{"compound": "TiHfCAs", "space_group": "P3m1, #156", "method": "revTPSS", "formation energy from the elements [eV/atom]": -0.85}
{"compound": "NaTlO₂", "space_group": "R-3m, #166", "method": "r2SCAN", "formation energy from the elements [eV/atom]": -1.25}
{"compound": "CaAuBi", "space_group": "P63/mmc", "method": "r2SCAN", "formation energy from the elements [eV/atom]": -0.72}
{"compound": "La₃BN₄", "space_group": "Cmc2₁, #36", "method": "r2SCAN", "formation energy from the elements [eV/atom]": -1.55}
{"compound": "Na₂BaGe₄", "space_group": "P1, #1", "method": "r2SCAN", "formation energy from the elements [eV/atom]": -0.30}
{"compound": "NiFeO(PO4)", "space_group": "C2/c", "method": "PBE+U", "formation energy from the elements [eV/atom]": -1.98}
{"compound": "SrCa2Cl6", "space_group": "C2/c", "method": "r2SCAN+rVV10", "formation energy from the elements [eV/atom]": -2.81}
{"compound": "Cu2AgSn", "space_group": "P-6m2", "method": "r2SCAN", "formation energy from the elements [eV/atom]": 0.22}
{"compound": "TiFeRu₄Sn₂", "space_group": "I4₁/amd, #141", "method": "r2SCAN+rVV10", "formation energy from the elements [eV/atom]": -0.39}
{"compound": "Ti₂Ge₂SbTe", "space_group": "Pmma, #51", "method": "r2SCAN", "formation energy from the elements [eV/atom]": -0.52}
{"compound": "Pd2Te3Se3", "space_group": "R-3m", "method": "r2SCAN+rVV10", "formation energy from the elements [eV/atom]": -0.13}
{"compound": "Hf2SbS5I", "space_group": "C2/m", "method": "r2SCAN+rVV10", "formation energy from the elements [eV/atom]": -1.29}
{"compound": "InNbO₄", "space_group": "P2/c, #13", "method": "r2SCAN+rVV10", "formation energy from the elements [eV/atom]": -2.56}
{"compound": "Y3Rh2B14", "space_group": "P2/m", "method": "r2SCAN", "formation energy from the elements [eV/atom]": -0.55}
{"compound": "HfZrNbN3", "space_group": "P21/m", "method": "revPBE", "formation energy from the elements [eV/atom]": -1.55}
{"compound": "ScAg2Ga", "space_group": "Fm-3m", "method": "PBEsol", "formation energy from the elements [eV/atom]": -0.34}
{"compound": "La₆Ni₄O₁₃", "space_group": "Amm2, #38", "method": "r2SCAN+U", "formation energy from the elements [eV/atom]": -2.82}
{"compound": "TlMoO₃", "space_group": "Pm-3m, #221", "method": "r2SCAN", "formation energy from the elements [eV/atom]": -1.67}
{"compound": "SrAgBi₂", "space_group": "I4/mmm, #139", "method": "r2SCAN+rVV10", "formation energy from the elements [eV/atom]": -0.49}
{"compound": "SbTeI", "space_group": "C2/m, #12", "method": "r2SCAN", "formation energy from the elements [eV/atom]": -0.27, "observed": "formation enthalpy = -55.9 kJ/mol, or -0.193 eV per atom (at 298 K, by electromotive force measurements)"}
{"compound": "ScVNiB₆", "space_group": "Pmma, #51", "method": "r2SCAN", "formation energy from the elements [eV/atom]": -0.66}
{"compound": "Na₄LiAu₃O₄", "space_group": "Pmn2₁, #31", "method": "r2SCAN", "formation energy from the elements [eV/atom]": -1.12}
{"compound": "ZrCu₂Zn", "space_group": "Fm-3m, #225", "method": "r2SCAN", "formation energy from the elements [eV/atom]": -0.25}
{"compound": "ScH₂(BH₄)", "space_group": "Pban, #50", "method": "PBE", "formation energy from the elements [eV/atom]": -0.28}